{"compound": "tetragonal ZrO₂", "system": "+3% biaxial strain in the (001) plane", "method": "rigid-ion Morse (force field)", "remark": "doubtful", "volume [Å³ per atom]": 11.6, "experiment": "unstrained ZrO2 (P42/nmc): volume = 11.13 Å³/atom (diffraction)"}
{"compound": "Hf₄CN₂", "space_group": "I4/mmm", "method": "DFT (r2SCAN)", "density of states within about 0.2 eV of the Fermi level [states/eV per atom]": 0.443}
{"compound": "rocksalt RbCl", "method": "DFT (PBE)", "mean electron mass [electron masses]": 0.44, "experiment": "electron mass = 1.038 m_e (polaron mass, cyclotron resonance)"}
{"compound": "B2PSb", "space_group": "R3m", "system": "+3% biaxial strain in the (0001) plane", "method": "DFT (PBEsol)", "lattice constant a [Å]": 3.556, "lattice constant c [Å]": 16.87, "density [g/cm³]": 4.703, "mean distance to the nearest neighbour [Å]": 2.054, "shortest distance from P to its first shell of neighbours [Å]": 1.935, "longest distance from P to its first shell of neighbours [Å]": 2.137}
{"compound": "rocksalt MgSe", "space_group": "Fm-3m", "method": "LDA+SOC", "volume [Å³ per atom]": 19.7}
{"compound": "Sc2InGa", "space_group": "Fm-3m", "method": "DFT (r2SCAN)", "net moment [μB per atom]": 0.00}
{"compound": "Sc2Se3", "space_group": "R-3", "method": "PBEsol, of the electrons alone, at long wavelengths", "refractive index": 3.217, "birefringence": 0.111}
{"compound": "W₃MoS₇Te", "space_group": "Cm", "system": "two-dimensional structure, 2 layers", "method": "PET-OMAD-S+D3(BJ) (machine-learned potential)", "cleavage energy [J/m²]": 0.91}